Crystal; Symmetry; System; Functional; Remark; Result; experiment
orthorhombic Li1 P2 Pd4; Cmmm; -; r2SCAN meta-GGA; -; density of states at the Fermi energy 0.32 per eV per atom; -
hexagonal Ga1 Se1 Te1 Tl1; P-6m2; -4.5% biaxial strain in the (0001) plane; HSE06+D3(BJ); -; calculated band gap 0.0 eV; -
TiV2Se4S2; P3m1; -; r2SCAN+rVV10; -; "d ln μ/d ln V of the magnetic moment μ 0.35; bulk modulus B 30.7 GPa"; -
Ni12GaSn3; P4/mmm; -; r2SCAN meta-GGA; -; total spin magnetic moment with spin-orbit coupling 1.14 μB per formula unit; -
orthorhombic N1 O2 Sr1 Ta1; Ima2; -; sX-LDA; -; calculated band gap 1.4 eV; N1 O2 Sr1 Ta1 (alloy, I4/mcm): band gap 2.16 eV (diffuse reflectance)
cubic Al1 Co4 Cu1 Se8; F-43m; at 600 K; r2SCAN meta-GGA; -; "median phonon mean free path for heat conduction 50 nm; median phonon group velocity (heat-carrying modes) 2.7 km/s; median lifetime of the phonons responsible for heat conduction 19 ps"; -
cubic In2 N1 O1 Sr6; Fm-3m; -; r2SCAN+rVV10; -; "∂E_g/∂p -31.1 meV/GPa; calculated change in band gap per unit volumetric strain 1.34 eV; calculated rate of change of the minimum vertical gap with the natural logarithm of volume 0.46 eV; d ln μ/d ln V of the magnetic moment μ 0.10; bulk modulus B 43.1 GPa"; -
triclinic Au1 Ni2 Se4; P-1; -; r2SCAN meta-GGA; -; "optical absorption per unit volume of a small spherical particle in water between 400 and 700 nm 24 μm²/μm³; optical absorption per unit volume of a small spherical particle in water between 700 and 1350 nm 8.1 μm²/μm³"; -
HfNbMn4; F-43m; -; r2SCAN meta-GGA; metallic, and in good metals electrons carry most of the heat; "bulk/shear modulus ratio 1.01; longitudinal speed of sound 4.86 km/s; v_t 3.18 km/s; average sound velocity 3.48 km/s; Debye temperature θ_D 416 K; minimum phonon thermal conductivity 1.0 W/(m·K)"; -
rhombohedral Ge2 Hf2 Ni1 Pt1; R3m; -; MACE-MPA-0 (machine-learned potential); -; "C44 58.07 GPa; VRH Poisson's ratio 0.330; speed of sound (longitudinal, polycrystalline) 4.590 km/s; shear sound speed (polycrystalline) 2.313 km/s; elastic-constant Debye temperature T_D 293.4 K"; -
rhombohedral Al2 Te6 Zn3; R3; -; B3LYP; -; "calculated largest E_g near the Fermi energy 2.733 eV; calculated energy gap between occupied and unoccupied states 2.733 eV"; -
RbNbB2O6; Pmn21; electrons; HSE06 + SOC; -; "Seebeck coefficient (1e+18 cm⁻³ doping, 300 K) -524 μV/K; Seebeck coefficient (1e+19 cm⁻³ doping, 300 K) -329 μV/K; Seebeck coefficient (1e+20 cm⁻³ doping, 300 K) -158 μV/K; Seebeck coefficient (1e+21 cm⁻³ doping, 300 K) -60 μV/K"; -
orthorhombic Pt1 Ru1 W2; Pmmm; -; OFR2; -; E_f -0.1 eV/atom; -
orthorhombic Fe1 Mn5; Cmmm; -; r2SCAN meta-GGA; metallic, and in good metals electrons carry most of the heat; "bulk/shear modulus ratio 1.40; longitudinal speed of sound 4.83 km/s; v_t 2.92 km/s; average sound velocity 3.23 km/s; Debye temperature θ_D 404 K; minimum phonon thermal conductivity 1.0 W/(m·K)"; -
Sn(101)/BeS(110) interface; -; -; r2SCAN+rVV10; -; "closest atomic contact across the interface 2.65 Å; dipole potential step across the interface -0.696 eV"; -
monoclinic Cl6 Cu1 Ra2; P21/c; -; r2SCAN+U+rVV10; -; E_f -2.2 eV/atom; -
tetragonal Au6 Ba1 Si2; P4/mmm; -; r2SCAN meta-GGA; -; "reflectance dip wavelength 620 nm; minimum reflectance of the dip 43 %"; -
triclinic Ca1 Hf15 O31; P1; -; r2SCAN meta-GGA; -; "electron effective mass perpendicular to the ac plane 2.1 m0; m_e* (4° from [100]) 4.6 m0; electron effective mass m_e* at 4° from the (001) normal 20 m0"; -
cubic Br6 K2 Na1 V1; Fm-3m; -; r2SCAN+U+rVV10; -; "energy above hull (E_hull) 36 meV atom⁻¹; crystallographic density D_x 3.47 g/cm³"; -
hexagonal Al1 La3 Mg1 S7; P63; S vacancy, site 6c at 0.1 0.58 0.27; HSE06 hybrid DFT; -; "(2+/0) charge transition level above the VBM 2.25 eV; (2+/0) charge transition level below the CBM 1.12 eV; (0/-) charge transition level above the VBM 3.36 eV; (0/-) charge transition level below the CBM 0.01 eV"; -
Sr6Co5O15; C2; -; r2SCAN+U; -; T_CW -30 K; -
orthorhombic F6 Hf1 Sr1; Cmme; -; r2SCAN meta-GGA; -; E_f -4.2 eV/atom; -
LaSiBO5 stillwellite; P31; B-on-Si antisite defect, in the growth that favours it most; r2SCAN with HSE06 band edges; -; defect formation enthalpy with the Fermi energy at midgap -0.55 eV; -
monoclinic Pb2 Se3 Tl2; C2/m; (110)-oriented surface, 8.2 Å film; HSE06 hybrid DFT; -; surface ionization potential (IP) 4.9 eV; -